Calculated properties

| Compound | Symmetry | Case | Theory | Remark | Result | lab value |
|---|---|---|---|---|---|---|
| cobalt germanide Co2Ge | P4/nmm, No. 129 | (001) surface plane, 11.7 Å thick film | r²SCAN | - | calculated band gap Eg 0.0 eV | bulk Co2Ge (hexagonal, P63/mmc): band gap = 0 eV (metallic, no gap) |
| Ag2SiF8 | C2/m | - | r²SCAN | - | net spin moment 0.0 μB per atom | - |
| lanthanum aluminum selenide LaAlSe2 | Cm, No. 8 | pressurized to 3 GPa | SCAN+rVV10 | - | E_onset (α = 10 μm⁻¹) 1.375 eV; reflectance R at λ = 589 nm 43.75 %; n(589 nm) 4.070; k at 589 nm 1.799; n(193 nm) 2.015; k at 193 nm 2.204 | - |
| Ag6Si2O7 | C2/m | - | sX-LDA | - | calculated band gap Eg 1.5 eV | - |
| hexagonal AgCoO2(10-10)/cubic BeTe(110) heterostructure | - | - | r2SCAN+rVV10 with HSE06 band edges | - | VBM of AgCoO2 relative to BeTe -1.55 eV; CBM of AgCoO2 relative to BeTe -1.14 eV | - |
| ZrS2 | R-3m | sheet, 4 layers | HSE06+D3 | - | cleavage energy Ecl 0.2 J/m2 | - |
| La-Y-Rh compound La3Y2Rh2 | C2/m, No. 12 | - | r²SCAN | - | reflectance at a wavelength of 450 nm 48 %; reflectance at a wavelength of 550 nm 52 %; reflectance at a wavelength of 633 nm 54 %; reflectance at a wavelength of 650 nm 55 % | - |
| Y-Co-Ga compound YCo3Ga2 | P6/mmm, No. 191 | - | r²SCAN | without LO-TO splitting | maximum zone-center phonon frequency (no LO-TO splitting) 290 cm^-1 | - |
| potassium nickel hafnium selenide K2Ni2HfSe4 | P-1, No. 2 | - | r²SCAN | - | ΔHf -1.1 eV/atom | - |
| AgPd2P2O8 | Fddd, No. 70 | - | r²SCAN | - | logarithmic volume derivative of the magnetic moment -0.01; bulk modulus 87.8 GPa | - |
| Ti-Ni-Pd compound Ti2Ni3Pd3 | C222, No. 21 | - | HSE06 | - | DOS within ~0.4 eV of EF 0.426 states/eV per atom; G_VRH 80.42 GPa; polycrystalline Young's modulus (Hill) 212.3 GPa; max. Γ phonon freq. (computed cell) 256.5 cm^-1; mixing enthalpy with respect to I4/mmm TiPd3 and I4/mmm TiNi3 42.63 meV per atom; ν_VRH 0.320 | - |
| BaxPb1−xTiO3 (x = 0.619) | P4mm, No. 99 | random mixed crystal | r²SCAN | - | E_mix 3.5 meV per atom; symmetric Margules parameter W 0.075 eV per shared site; density 6.65 g/cm^3; deviation from Vegard's law, (V − V_Vegard)/V_Vegard -1.0 % | - |
| Ru-Cu compound RuCu8 | I4/mmm, No. 139 | - | r²SCAN | - | V/N 12 Å^3/atom | - |
| Ba2Zn3Ga | Fmmm | - | r²SCAN | metallic, and in good metals electrons carry most of the heat | K/μ 4.65; longitudinal speed of sound 2.84 km s⁻¹; shear-wave speed cs 1.16 km s⁻¹; average sound velocity 1.31 km s⁻¹; Debye temperature 128 K; minimum lattice thermal conductivity 0.31 W/(m K) | - |
| thulium platinum boride TmPt2B | P6222, No. 180 | - | r²SCAN | - | V/N 16 Å^3/atom | - |
| Ti4TaC5 | I4/m | (001) surface, ending in Ti4TaC5 over Ti4TaC5 | r²SCAN | - | outward shift δz of outer C atoms with respect to mid-slab 0.02 angstrom; outward shift δz of outer Ta atoms with respect to mid-slab -0.11 angstrom; outward shift δz of outer Ti atoms with respect to mid-slab -0.10 angstrom | - |
| cadmium indium tin phosphide CdIn2SnP4 | I-42m, No. 121 | - | HSE06 | - | calculated direct band gap 1.30 eV | - |
| lanthanum nickel palladium germanide La2NiPd3Ge4 | P-4m2, No. 115 | - | r²SCAN | - | Im ε_inter at ħω = 3 eV 8.2; Im ε_inter at ħω = 5 eV 7.6 | - |
| potassium sodium gold antimonide KNa3Au2Sb2 | Pm, No. 6 | - | r2SCAN+rVV10 | - | electron DOS mass mde 0.34 mₑ; Nc at 300 K 4.9e+18 cm^-3; ΔE to next CB 0.60 eV; hole effective mass mp* 0.79 mₑ; valence-band density-of-states effective mass 0.88 mₑ; NV (300 K) 2.1e+19 cm^-3 | - |
| indium sulfide InS | R3m, No. 160 | - | r2SCAN+rVV10 | - | ΔHf -0.6 eV/atom | InS (Pnnm): formation enthalpy = -133.9 kJ/mol, or -0.6939 eV/atom (298 K) |
| V3CoNi12 | P4/mmm | - | r²SCAN | - | ΔHf -0.1 eV/atom | - |
| KSrB3H12 | Pna21, No. 33 | - | HSE06 | - | calculated direct band gap 7.42 eV; calculated band gap with SOC 7.42 eV | - |
| Si5C3 | R3m, No. 160 | under uniaxial strain of +2% in the [0001] direction | non-SCC DFTB (tight binding) | doubtful: it relaxed to a cell whose proportions differ from the given one's by over 8% | lowest zone-centre optic mode frequency (negative when imaginary) 122.7 cm^-1 | - |
| InCsSi7Te12 | P1, No. 1 | temperature: 300 | Boltzmann equation in r2SCAN | - | average κL at 300 K (BTE, r2SCAN) 0.17 W/(m K); lattice thermal conductivity along the least conductive direction at 300 K (BTE, r2SCAN) 0.15 W/(m K); lattice thermal conductivity anisotropy ratio κ_max/κ_min at 300 K (BTE, r2SCAN) 1.27; mean relative spectral width of the phonon modes at 300 K from Boltzmann transport theory at the r²SCAN level 4.85 %; fractional contribution of intermode tunnelling to κph at T = 300 K from the phonon Boltzmann equation in r2SCAN 45.79 % | - |
| silver copper iron fluoride Ag2CuFeF7 | C2/c, No. 15 | (20-1) surface plane, half a plane of F termination above F and F, from the bulk band edges | HSE06 | - | conduction band minimum below the vacuum level 4.4 eV | - |
| Sc-Pt-In compound ScPtIn2 | Cmcm, No. 63 | - | r²SCAN | - | modulus of the indium nuclear quadrupole coupling e²Qq/h 122 MHz; highest-frequency In NQR line 20.4 MHz | - |
| columbite-type V2ZnO6 | - | - | r²SCAN | - | bulk elastic modulus 161 GPa | V2ZnO6 (monoclinic ambient phase, C2/m): bulk modulus = 129 GPa (300 K, high-pressure synchrotron powder XRD) |
| GaAgGeS4 | I-4, No. 82 | Ga-on-Ag antisite | r2SCAN with HSE06 band edges | further charges may be stable | ZPL position for hole capture by a center of charge +1 1.70 eV; structural relaxation energy after a defect of charge +1 captures a hole 0.75 eV; average phonon energy ⟨ħω⟩ for hole trapping at a defect of charge +1 29 meV; lower bound on the Huang–Rhys factor S for hole capture in charge state +1 25.9; classical energy barrier for hole capture by multiphonon emission at charge +1 0.30 eV; vertical emission energy for radiative hole capture by the +1 state 0.95 eV | - |
| Ti-Bi compound Ti2Bi | I4/mmm, No. 139 | - | MS0 | - | DOS within ~0.2 eV of EF 1.039 states/eV per atom | - |
| yttrium indium sulfide YIn3S6 | P21/m, No. 11 | - | r²SCAN | - | bulk elastic modulus 71 GPa | - |
| barium ytterbium ruthenium oxide Ba4YbRu3O12 | Cm, No. 8 | at a temperature of 600 K | r²SCAN | - | phonon thermal conductivity (κph) 1.2 W/(m K); lattice thermal conductivity without isotope scattering 1.2 W/(m K); lattice thermal conductivity κL for 100 nm grains 1.1 W/(m K); lattice thermal diffusivity 0.45 mm²/s; volumetric heat capacity at constant volume 2.72 MJ/(m³ K); heat-capacity-weighted phonon–phonon linewidth in per cent of frequency 5.2 | - |
| C2H10CdCl4N2 | P21/c, No. 14 | - | r2SCAN+rVV10 | - | mh* (2° from a) 0.81 mₑ; b-axis hole mass mh,b 2.7 mₑ; m* of holes at 2° from the normal to (001) 2.8 mₑ | - |